Compound; Symmetry; Case; Method; Remark; Result; experimental value
GdSbI6; C2; -; HSE06; -; "calculated direct gap Eg^dir 3.12 eV; calculated band gap including spin-orbit coupling 2.68 eV"; -
TmB3O6; Ibam; -; r²SCAN; -; average volume per atom 9 Å3/atom; -
Al8Fe4Sm; I4/mmm; -; r²SCAN; -; "intensity reflection coefficient at 450 nm 47 %; intensity reflection coefficient at 550 nm 47 %; intensity reflection coefficient at 633 nm 52 %; intensity reflection coefficient at 650 nm 53 %"; -
K2NaAlP2; Ibam; -; r2SCAN+rVV10; -; "shear modulus 18.8 GPa; Young's modulus E 46.5 GPa; Poisson ratio 0.24; ρ 2.13 g/cm^3; B 29.5 GPa; universal anisotropy index A^U 0.59"; K2NaAlP2 (phase not stated): density 2.1 g/cm³ (orthorhombic, X-ray density)
double perovskite ScBa2SbO6; -; substitutional silicon on the antimony site; r2SCAN with HSE06 band edges; further charges may be stable; "zero-phonon line for electron capture in charge state 0 4.00 eV; relaxation energy for electron capture in charge state 0 1.23 eV; mean phonon energy Eph for capture of an electron by the 0 charge state 59 meV; S (Huang–Rhys, lower bound) for e⁻ capture at q = 0 21.0; classical ΔEb for nonradiative electron capture at charge 0 1.57 eV; PL peak position for radiative electron capture by the 0 charge state 2.78 eV"; -
Ga2Ca3; C2/c; -; r²SCAN; -; "Vzz(Ga) -4.49 ×10²¹ V/m²; gallium electric field gradient (EFG) asymmetry parameter 0.89; unsigned quadrupole coupling constant (QCC) of Ga 18.6 MHz; maximum gallium nuclear quadrupole resonance (NQR) frequency 10.5 MHz"; -
ScY2LaP4; P2/m; substitutional silicon on the phosphorus site (next to 1 La, 2 Sc and 3 Y), 1-in-16 replacement; BLYP; -; electronic density of states near the Fermi level (within about 0.4 eV) 0.245 states/eV per atom; -
CdAg2SiTe3Se; Cm; -; r2SCAN + spin-orbit coupling; The undoped crystal's own electrons and holes change the coefficient by 10 μV/K or more up to 10¹⁸ per cm³ at 600 K and up to 10¹⁹ at 900 K, and the second set's often at heavier doping and lower temperature too. Those values hang on the gap, and on giving electrons and holes the same relaxation time. r2SCAN usually makes a gap too narrow. HSE06 gives these bands a gap of 1.01 eV; "S (undoped, third-best conducting axis, 300 K) -759 μV/K; S (undoped, third-best conducting axis, 600 K) -396 μV/K; S (undoped, third-best conducting axis, 900 K) -284 μV/K"; -
K2UO4; I4/mmm; -; r2SCAN-L; -; average volume per atom 18 Å3/atom; volume 17.62 Å³/atom (diffraction)
PdV3Ti2; R-3m; constrained to the Ti2V3Ni lattice; HSE06; -; min. optical phonon freq. at Γ (imag. as negative) 171.3 1/cm; -
CuCaP; P63/mmc; -; AM05; -; average volume per atom 18 Å3/atom; -
ZnBaAsH; P3m1; -; r²SCAN; -; energy offset between the first and second valence bands 0.00 eV; -
Ag2GeS3; Cc; ε_biax = -0.5% in the (010) plane; GGA-PBEsol; without LO-TO splitting; maximum zone-center phonon frequency (no LO-TO splitting) 403 1/cm; -
MgHgSn2P4; I-4; Mg vacancy; r2SCAN+rVV10 with HSE06 band edges; further charges may be stable; "(2+/+) charge transition level above the VBM 0.49 eV; (2+/+) charge transition level below the CBM 0.85 eV; (+/2-) charge transition level above the VBM 0.68 eV; (+/2-) charge transition level below the CBM 0.67 eV"; -
NiSi on Si(110), with segregated Au; -; -; r2SCAN with HSE06 band edges; this method failed its lab check; "Schottky barrier Φn 0.59 eV; Schottky barrier Φp 0.53 eV"; -
GaAl3O6; R-3; interstitial Li; r2SCAN, against HSE06's band edges; -; "depth of the donor charge transition level from the CBM 0.71 eV; deepest defect level measured from the nearest band edge 0.71 eV"; -
CaSi on a ZnTe(001) substrate; -; -; r2SCAN with HSE06 band edges; "this method failed a lab check: a barrier's change between two contacts on one III–V crystal; this method failed a lab check: a barrier's change between two nitrides or other such compounds on Si or Ge"; "Schottky barrier Φn 0.64 eV; Schottky barrier Φp 1.32 eV"; -
InAl3PSb3; R3m; on the lattice of GaAl3PSb3; PET-MAD-S 1.6 (machine-learned potential); -; min. optical phonon freq. at Γ (imag. as negative) 35.27 1/cm; -
MoYN3(001) surface; C2/c; outermost layer N, subsurface 2 N, from the bulk band edges; HSE06; -; surface ionisation energy 7.3 eV; -
amorphous silicon phosphorus calcium oxide (Si0.71P0.18Ca0.11O1.98); -; -; r2SCAN+rVV10; "a learned potential made the glass; this method failed its lab check; its conductivities tend to be low"; "thermal conductivity (Allen-Feldman, 300 K) 0.810 W/(m K); thermal diffusivity coefficient at 300 K 0.464 mm²/s"; -
Sc8AsP3Se4; R-3m; -; r²SCAN; -; "spectral width of the hyperbolic regime 0.18 eV; mean imaginary part of the interband dielectric function from 800 to 2500 nm 4.0"; -
Tl2K2Te2S; C2/m; -; r2SCAN+rVV10; -; electronic DOS at the Fermi energy 0.034 per eV per atom; -
BePb2SSe2; I4mm; -; GGA-PBEsol; -; E_f -0.4 eV atom⁻¹; -
PaLa2Rb2S6; C2/m; -; r2SCAN+rVV10; -; "Bader partial charge averaged over Rb sites 0.82 e; Bader partial charge averaged over La sites 1.92 e; Bader partial charge averaged over Pa sites 2.25 e; Bader partial charge averaged over S sites -1.29 e"; -
Al4PdIrSc2; Amm2; -; r²SCAN; -; "imaginary dielectric function ε2 (interband only) at 0.5 eV 51; imaginary dielectric function ε2 (interband only) at 0.75 eV 35; imaginary dielectric function ε2 (interband only) at 1 eV 30; imaginary dielectric function ε2 (interband only) at 1.25 eV 25; imaginary dielectric function ε2 (interband only) at 1.5 eV 26; imaginary dielectric function ε2 (interband only) at 2 eV 17"; -
UTlTeO6; Imma; -; r²SCAN; -; "average Bader volume of Tl 35.5 Å³; average Bader volume of U 15.5 Å³; average Bader volume of Te 8.4 Å³; average Bader volume of O 15.8 Å³"; -
Cu2YGdO2S2; P4mm; -; r²SCAN; -; "Bader partial charge averaged over Gd sites 2.07 e; Bader partial charge averaged over Y sites 2.17 e; Bader partial charge averaged over Cu sites 0.42 e; Bader partial charge averaged over O sites -1.38 e; Bader partial charge averaged over S sites -1.17 e"; -
C13H10ClI2N; C2/c; -; r2SCAN + spin-orbit coupling; -; "VB spin splitting 0.00 meV; valence-band spin-splitting coefficient α 0.00 eV Å; conduction-electron spin splitting 0.00 meV; conduction-band spin-splitting coefficient α 0.00 eV Å"; -
Au2In3Sb2; Fmm2; -; GGA-PBEsol; -; longest Au–X distance (X = first-shell neighbor) 3.329 angstrom; -
PuTlSiS4; P-1; -; r2SCAN+rVV10; -; "Vzz(Tl) 5.66 ×10²¹ V/m²; thallium electric field gradient (EFG) asymmetry parameter 0.41; Vzz(Si) -1.26 ×10²¹ V/m²; silicon electric field gradient (EFG) asymmetry parameter 0.51"; -
AgIn5Ga2; Cmcm; -; r²SCAN; -; E_f 0.1 eV atom⁻¹; -
In7GaP8; F-43m; P on Ga's site; HSE06; further charges may be stable; "(2+/+) charge transition level above the VBM 0.77 eV; (2+/+) charge transition level below the CBM 0.63 eV; (+/0) charge transition level above the VBM 0.95 eV; (+/0) charge transition level below the CBM 0.45 eV"; -